Computed values

- Pb<sub>2</sub>ZrO<sub>2</sub>Se<sub>2</sub> in I4/mmm, tetragonal, uniaxial strain ∥ [110]: +1%: GGA-PBEsol atomic volume 20.0 A^3/atom
- CsRbHgO<sub>2</sub> in I4mm, tetragonal: AM05 atomic volume 25.9 A^3/atom
- TiRh<sub>2</sub> in Cmmm, orthorhombic: r²SCAN atomic volume 14.2 A^3/atom
- PdIr2Si2 in P-3m1: r²SCAN atomic volume 14.4 A^3/atom
- tetrafluoroethylene (C<sub>2</sub>F<sub>4</sub>) in P2<sub>1</sub>/c, monoclinic, under 1 GPa pressure: r2SCAN+D3(BJ) atomic volume 11.3 A^3/atom
- Heusler MgNi<sub>2</sub>Sb: GGA-PBEsol atomic volume 14.1 A^3/atom [lab value: volume 13.84 Å³/atom (diffraction)]
- Ba<sub>3</sub>Sr<sub>2</sub>Au<sub>3</sub> in Cm, monoclinic: r²SCAN atomic volume 45.3 A^3/atom
- ZrNb2B4 in Immm: r²SCAN atomic volume 10.9 A^3/atom
- CaNi2O4 in P-1: r2SCAN+U atomic volume 11.3 A^3/atom
- ZrPt<sub>3</sub>Si<sub>2</sub> in C2/m, monoclinic: r²SCAN atomic volume 16.1 A^3/atom
- V<sub>2</sub>AgCu in P4mm, tetragonal: r²SCAN atomic volume 13.9 A^3/atom
- InAl<sub>4</sub>P<sub>4</sub>Sb in R3m, rhombohedral, biaxial ε<sub>∥</sub> = +2%, (0001) plane: r²SCAN atomic volume 23.8 A^3/atom